First-principles data

We ran r2SCAN on Li4MoO5 (Cc) and found that its atomic volume is 9 Å³/atom. When Li4MoO5 (P-1) is measured, the volume is 8.91 Å³/atom (diffraction).
When rock-salt CsCl (Fm-3m) is calculated with PBE (remark: doubtful), the hole conductivity effective mass (directional harmonic mean) is 2.183 m_0.
We ran r2SCAN on LaCo2B2C (I4/mmm) (no spin) and found that its ρ is 7.01 g/cm³, its cohesive energy is 5.84 eV/atom and its D(E$_F$) is 0.71 per eV per atom.
When Co$_9$LaSi$_4$ (I4/mcm, No. 140) is calculated with r2SCAN (remark: the magnetic order is undecided), the net magnetic moment μ is 0.7 Bohr magnetons per atom.
When defect chalcopyrite In$_2$CdSe$_4$ is calculated with PET-OMAD-S (machine-learned potential), the G$_{Hill}$ is 16.06 GPa, the VRH-averaged elastic modulus E is 40.55 GPa, the C$_{11}$ is 39.42 GPa, the C$_{12}$ is 20.48 GPa, the C$_{13}$ is 23.07 GPa and the C$_{33}$ is 44.87 GPa.
We ran r²SCAN+rVV10 on MgBaSi (Pnma, No. 62) and found that its electron DOS mass is 0.91 m_0, its lightest principal electron mass is 0.43 m_0, its m*$_e$ along the heaviest axis is 0.80 m_0, its interband spacing to the next-higher band at the electron band edge is 0.38 eV, its hole DOS mass is 1.78 m_0 and its m$_h$* along the lightest direction is 0.32 m_0.
We ran G₀W₀@r²SCAN (with r²SCAN's spin-orbit coupling added) on paraelectric SbSI (Pnma, No. 62) and found that its calculated G0W0+SOC direct band gap is 2.38 eV and its calculated minimum direct gap minus fundamental gap from G0W0 with spin-orbit coupling is 0.11 eV.
We ran r2SCAN on Ni$_2$La$_7$B$_4$C$_7$ (I4/mmm, No. 139) and found that its E$_{form}$ is -0.4 eV/atom.